DFT results

Y6WO12 in R-3
functional: r²SCAN
mean Bader effective charge Q_B of Y: 2.24 e
mean Bader effective charge Q_B of W: 3.17 e
mean Bader effective charge Q_B of O: -1.38 e

RbMnInI4 in P21/m
functional: r²SCAN + SOC
magnetocrystalline anisotropy constant: 0.097 MJ/m³
E_MCA: 0.17 meV per magnetic atom

ZrHf2Zn3 in P4/mmm, on the lattice of ZrTi2Zn3
functional: LDA
density of states within about 0.2 eV of the Fermi energy: 0.219 states/eV per atom

Co2Fe0.5Ta0.5Ga in Fm-3m, randomly mixed alloy
functional: r²SCAN
ΔH_mix: 26.0 meV per atom
interaction parameter Ω: 0.415 eV per shared site
spin magnetisation per atom: 0.88 μB/atom
theoretical density: 10.4 g/cm³
(V − V_Vegard)/V_Vegard: 0.6 %

BiGeTe3 in R-3
functional: r²SCAN
compression modulus: 16 GPa

Sn2O(SO4) in P-421c, Li on Sn's site, site 8e at 0.02 0.29 0.76
functional: r²SCAN with HSE06 band edges
unpaired-electron count n_unp at a net charge of +1: 0.00
unpaired-electron count n_unp at a net charge of 0: 1
unpaired-electron count n_unp at a net charge of -1: 0.00

Y4SnAsSe2 in P2/m
functional: r²SCAN+rVV10
band center ε_4s − E_F of occupied As states: -11.26 eV
4p-projected electron count per As site in the occupied bands: 4.0
band center ε_4p − E_F of occupied As states: -3.15 eV
4p-projected electron count per Se site in the occupied bands: 4.7
band center ε_4p − E_F of occupied Se states: -4.77 eV

ScGaTiO5 in P2_1/c
functional: r²SCAN+U
theoretical density: 4.98 g/cm³

CaVSbO6 in P-31c
functional: r²SCAN
stiffness matrix element C11: 253 GPa
stiffness matrix element C12: 133 GPa
stiffness matrix element C13: 60.0 GPa
stiffness matrix element C33: 117 GPa
stiffness matrix element C44: 44.5 GPa
stiffness matrix element C15: 18.1 GPa

MnThI6 in P-31m
functional: r²SCAN+U+rVV10
absolute local spin moment on Mn including SOC: 4.62 Bohr magnetons

BaAg9Zn3 in C2/m
functional: r²SCAN
G-modulus: 21.6 GPa
modulus of elasticity: 59.2 GPa
Poisson's ratio σ: 0.37
theoretical density: 8.87 g/cm³
bulk modulus B: 76.0 GPa
elastic anisotropy (universal index): 0.71

Y4N3S in R-3m
functional: r²SCAN
free-carrier plasma energy without interband screening: 3.56 eV
smallest principal value of unscreened ħω_p: 2.13 eV
lowest plasmon energy ħω_pl: 1.70 eV
interband absorption edge: 0.37 eV
width of the transparent window on the high-energy side of the plasmon: 1.23 eV
solar-weighted absorptance of an optically thick sample: 57 %

Ta2Mn in I4/mmm
functional: r²SCAN
remark: metallic, and in good metals electrons carry most of the heat
K/μ: 2.13
v_l: 5.07 km s⁻¹
v_t: 2.73 km s⁻¹
mean sound speed: 3.05 km s⁻¹
Debye temperature T_D: 364 K
minimal lattice thermal conductivity (k_min): 0.94 W/mK

4H-SnS2, niobium substitutional on tin (NbSn)
functional: r²SCAN+rVV10 with HSE06 band edges
zero-phonon line (ZPL) for hole capture at q = 0: 1.22 eV
relaxation energy E_rel (hole capture, initial charge 0): 0.29 eV
average phonon energy for hole capture in charge state 0: 25 meV
lower-bound estimate of the Huang–Rhys parameter S for hole trapping in charge state 0: 11.8
classical barrier for nonradiative hole capture in charge state 0: 0.73 eV
photoluminescence peak energy for radiative recombination of a valence-band hole with the defect in charge state 0: 0.92 eV

Ag3CuIn4Te8 in P-4, (001) surface, ending in half a plane of Te over AgIn, 2 Te, AgIn, 2 Te and CuIn, from the bulk band edges
functional: r²SCAN+rVV10
surface electron affinity χ: 4.06 eV

TlAs4O6I in P6/mmm
functional: r²SCAN+rVV10
O-site V_zz: 10.2 ×10²¹ V/m²
asymmetry parameter of the electric field gradient at O: 0.84
magnitude of the O quadrupole coupling constant: 6.31 MHz
highest nuclear quadrupole resonance frequency of oxygen: 1.71 MHz
I-site V_zz: 3.80 ×10²¹ V/m²
asymmetry parameter of the electric field gradient at I: 0.00

V2Rh3Ir3 in Pm
functional: r²SCAN
L*: 87
CIELAB a* (+ red, − green): -1
b* value: -2
CIELAB chroma: 2

ScTiFe4 in F-43m
functional: r²SCAN
theoretical density: 6.26 g/cm³
energy relative to the most stable decomposition products: -8 meV per atom
cohesive energy (E_coh): 4.78 eV atom⁻¹
N(E_F): 0.41 per eV per atom

PbS in C2/c
functional: r²SCAN+rVV10
volume per atom: 26.6 Å³/atom
experiment: PbS (Fm-3m): volume 25.98 Å³/atom (200 K, diffraction)

Mg17MnAl11 in Cm
functional: r²SCAN
d_NN(Mn–Al): 2.62 Å
shortest Al–Al bond length: 2.67 Å
d_NN(Mg–Al): 2.86 Å
d_NN(Mg–Mn): 2.86 Å
shortest Mg–Mg bond length: 2.98 Å

Hf2ZrSe6 in P-3m1
functional: r²SCAN+D4
volume per atom: 26.5 Å³/atom

spinel Lu2CdSe4, T = 600 K
functional: r²SCAN+rVV10
frequency at 50% cumulative lattice thermal conductivity: 24 cm⁻¹
frequency at 90% cumulative lattice thermal conductivity: 67 cm⁻¹

WMo3ReS10 in Cm, ultrathin sheet, 2 layers thick
functional: r²SCAN+D3(BJ)
workfunction: 4.26 eV

UBiTe in P4/nmm, ε_biax = +2% in the (001) plane
functional: PET-OMat-S (machine-learned potential)
ΔE vs. the undeformed cell: 8.506 meV per atom
average in-plane stress (σ_xx + σ_yy)/2 (tensile > 0): 2.143 GPa